Computed values

## SSe3TiZr (Pm), under uniaxial strain of +0.5% in the [001] direction
OFR2 results
calculated band gap: 0.0 eV

## (11-20) CdHgMg2Se4 surface (P3m1), d_slab = 8.6 Å
HSEsol results
calculated band gap: 2.4 eV

## Yb3P2S8 (P-3m1)
DFT-HSE06 results
calculated band gap: 1.0 eV

## Pd4B (P4122)
DFT-r2SCAN results
calculated band gap: 0.0 eV

## EuO4Re (Cmcm)
DFT-HSE06 results
calculated band gap: 0.0 eV

## Li2MgPbS4 (I-4)
DFT-HSE06 results
calculated band gap: 2.6 eV

## C36H12F4N4 (P-1)
r²SCAN+rVV10 results
calculated band gap: 0.5 eV

## KTaO3 (Pm-3m), +2% biaxial strain in the (110) plane, other dimensions held
DFT-HSE06 results
calculated band gap: 3.3 eV
measured: KTaO3 (Pm-3m): band gap 3.5 eV (n-type)

## F6Rb2Tc (P-3m1)
DFT-r2SCAN results
calculated band gap: 2.9 eV

## IrK2O6Zr (Fm-3m)
DFT-HSE06 results
calculated band gap: 0.7 eV

## Cs2RbAgF6 (Fm-3m)
DFT-r2SCAN results
calculated band gap: 1.6 eV

## magnesium zirconate (MgZrO3) (R-3)
DFT-HSE06 results
calculated band gap: 6.2 eV

## Ba2HN2 (C2/c), biaxially strained by +2% in the (001) plane
DFT-HSE06 results
calculated band gap: 0.0 eV

## Nb2O8Sr3 (R-3m)
DFT-HSE06 results
calculated band gap: 5.8 eV

## Mo8O48Rb8Sb6TeW (P1)
HSEsol results
calculated band gap: 2.5 eV

## Co2GeZr (Immm)
DFT-PBEsol results
calculated band gap: 0.0 eV

## Cl5CoKMn (C2/c)
DFT-HSE06 results
calculated band gap: 4.2 eV

## C10H6CrO5 (P-1)
DFT-HSE06 results
calculated band gap: 3.4 eV

## MgPb2Se4Sn (C2/m), at p = 2 GPa
M06-HF results
calculated band gap: 4.5 eV

## AgSbSr (P63/mmc)
r²SCAN+rVV10 results
calculated band gap: 0.2 eV

## aluminum arsenide (AlAs) (P42/mnm)
DFT-HSE06 results
calculated band gap: 2.1 eV
measured: AlAs (F-43m): band gap 2.16 eV

## Ac2LaO6Rb3 (C2/m)
DFT-HSE06 results
calculated band gap: 4.5 eV

## CaGePd (Pnma)
DFT-HSE06 results
calculated band gap: 0.0 eV

## GeHg4Si3Te4 (P3m1)
DFT-HSE06 results
calculated band gap: 0.0 eV

## F5LaSr (P4/mmm)
DFT-PBEsol results
calculated band gap: 5.5 eV

## Ba2BrGdO3 (P4/nmm)
DFT-HSE06 results
calculated band gap: 4.7 eV

## Hf2Se3Te3Ti (P3m1)
rVV10 results
calculated band gap: 0.0 eV

## cadmium diarsenide (CdAs2) (I4122)
HSEsol results
calculated band gap: 0.9 eV
measured: band gap 1.0 eV (tetragonal)

## GeLaP2 (P-1)
r²SCAN+rVV10 results
calculated band gap: 0.0 eV

## HgBeTe2 (I-42d)
GW (G0W0 from r²SCAN) results
calculated band gap: 2.1 eV

## Z phase (CrNTa), biaxially strained by +0.75% in the (001) plane
rMGGAC results
calculated band gap: 0.0 eV

## Al2H6K2O7 (Aea2)
DFT-HSE06 results
calculated band gap: 6.4 eV